| crystal | space group | functional | remark | result | lab value |
|---|---|---|---|---|---|
| CrPS₄ | C2/m | r2SCAN+rVV10 | - | largest site-resolved magnetic moment 2.72 μ_B; saturation magnetisation μ_0M_s 0.00 T; E(lowest non-FM order) − E(FM) -1 meV per magnetic atom | ordered moment = 2.8 μB (for Cr, give or take 0.1, at 3 K, by neutron diffraction, on a powder) |
| LiMn₃N (lithium manganese nitride) | Pm3̄m | r2SCAN | - | largest site-resolved magnetic moment 3.24 μ_B; saturation magnetisation μ_0M_s 0.00 T; abs(P(EF)) 0.0 %; E(lowest non-FM order) − E(FM) -38 meV per magnetic atom | - |
| Mn-Ni-Be compound MnNi₂Be | P4/mmm | r2SCAN+rVV10 | - | largest site-resolved magnetic moment 3.52 μ_B; saturation magnetisation μ_0M_s 0.00 T; abs(P(EF)) 0.0 %; E(lowest non-FM order) − E(FM) -261 meV per magnetic atom | - |
| CrMo₂O₆ (chromium molybdenum oxide) | P2₁/c | PBE | - | largest site-resolved magnetic moment 2.22 μ_B; saturation magnetisation μ_0M_s 0.30 T; abs(P(EF)) 13 %; E(lowest non-FM order) − E(FM) 9 meV per magnetic atom | - |
| K₂Mn₂MoN₄ (potassium manganese molybdenum nitride) | P4₂/nnm | r2SCAN | - | largest site-resolved magnetic moment 3.66 μ_B; saturation magnetisation μ_0M_s 0.00 T; E(lowest non-FM order) − E(FM) -272 meV per magnetic atom | - |
| Rb₃RhO₃ (rubidium rhodium oxide) | Cmcm | r2SCAN | - | largest site-resolved magnetic moment 1.69 μ_B; saturation magnetisation μ_0M_s 0.29 T | - |
| KSrCoF₆ (potassium strontium cobalt fluoride) | P1̄ | r2SCAN+U | - | largest site-resolved magnetic moment 3.14 μ_B; saturation magnetisation μ_0M_s 0.00 T; E(lowest non-FM order) − E(FM) -1 meV per magnetic atom | - |
| MgTcAs | P4/nmm | r2SCAN | the magnetic order is undecided | largest site-resolved magnetic moment 0.20 μ_B; saturation magnetisation μ_0M_s 0.05 T; abs(P(EF)) 4 %; E(lowest non-FM order) − E(FM) 0.0 meV per magnetic atom | - |
| Na₃FeP₂ (sodium iron phosphide) | Ibam | r2SCAN | - | largest site-resolved magnetic moment 3.12 μ_B; saturation magnetisation μ_0M_s 0.00 T; E(lowest non-FM order) − E(FM) -337.4 meV per magnetic atom | - |
| tetragonal MoO₂ | - | r2SCAN+U | - | largest site-resolved magnetic moment 1.24 μ_B; saturation magnetisation μ_0M_s 0.67 T; abs(P(EF)) 100 %; E(lowest non-FM order) − E(FM) 58 meV per magnetic atom | - |
| Mn5FeAl2 | P-4m2 | r2SCAN+rVV10 | - | largest site-resolved magnetic moment 3.54 μ_B; saturation magnetisation μ_0M_s 0.19 T; abs(P(EF)) 4 %; E(lowest non-FM order) − E(FM) -177 meV per magnetic atom | - |
| perovskite CaRuO₃ | - | PBE | - | largest site-resolved magnetic moment 1.09 μ_B; saturation magnetisation μ_0M_s 0.40 T; abs(P(EF)) 79 %; E(lowest non-FM order) − E(FM) 5 meV per magnetic atom | - |
| Cs₂BeMn₂Te₄ (cesium beryllium manganese telluride) | P4₂/nnm | r2SCAN+rVV10 | - | largest site-resolved magnetic moment 4.26 μ_B; saturation magnetisation μ_0M_s 0.00 T; E(lowest non-FM order) − E(FM) -94 meV per magnetic atom | - |
| Na₂Mn₃O₄ (sodium manganese oxide) | C2/m | r2SCAN+rVV10 | - | largest site-resolved magnetic moment 3.69 μ_B; saturation magnetisation μ_0M_s 0.00 T; E(lowest non-FM order) − E(FM) -390 meV per magnetic atom | - |
| Rb9Mn2Se4Br5 | I4/mmm | r2SCAN+rVV10 | - | largest site-resolved magnetic moment 4.24 μ_B; saturation magnetisation μ_0M_s 0.00 T; E(lowest non-FM order) − E(FM) -114 meV per magnetic atom | - |
| Fe-Be compound FeBe₃ | Pm3̄m | r2SCAN | - | largest site-resolved magnetic moment 1.85 μ_B; saturation magnetisation μ_0M_s 0.59 T; abs(P(EF)) 57 %; E(lowest non-FM order) − E(FM) 183.8 meV per magnetic atom | - |
| MgZrNb₂S₆ (magnesium zirconium niobium sulfide) | Cm | r2SCAN | the magnetic order is undecided | largest site-resolved magnetic moment 0.18 μ_B; saturation magnetisation μ_0M_s 0.06 T; abs(P(EF)) 36 % | - |
| LaMnCoGe₂ (lanthanum manganese cobalt germanide) | P4/nmm | r2SCAN | - | largest site-resolved magnetic moment 3.77 μ_B; saturation magnetisation μ_0M_s 0.00 T; abs(P(EF)) 0.0 %; E(lowest non-FM order) − E(FM) -86 meV per magnetic atom | - |
| VReBr6 | P-31m | r2SCAN+U | - | largest site-resolved magnetic moment 2.38 μ_B; saturation magnetisation μ_0M_s 0.00 T | - |
| Co3S2Br2 | P-4m2 | r2SCAN+rVV10 | - | largest site-resolved magnetic moment 2.28 μ_B; saturation magnetisation μ_0M_s 0.00 T; E(lowest non-FM order) − E(FM) -169 meV per magnetic atom | - |
| RbMn2AsPo | I4mm | PBEsol | - | largest site-resolved magnetic moment 3.46 μ_B; saturation magnetisation μ_0M_s 0.00 T; E(lowest non-FM order) − E(FM) -316 meV per magnetic atom | - |
| Mn₃Fe₂O₄F₄ | R3m | r2SCAN+U | - | largest site-resolved magnetic moment 4.17 μ_B; saturation magnetisation μ_0M_s 1.06 T; E(lowest non-FM order) − E(FM) -159 meV per magnetic atom | - |
| MnO (manganese oxide) | Pmmn | r2SCAN+U | - | largest site-resolved magnetic moment 4.26 μ_B; saturation magnetisation μ_0M_s 0.00 T; E(lowest non-FM order) − E(FM) -62 meV per magnetic atom | MnO (Fm-3m): ordered moment = 5 μB (for Mn, neutron diffraction) |
| ZrI₂ (zirconium iodide) | R3̄ | r2SCAN+rVV10 | - | largest site-resolved magnetic moment 0.28 μ_B; saturation magnetisation μ_0M_s 0.04 T; E(lowest non-FM order) − E(FM) 23 meV per magnetic atom | - |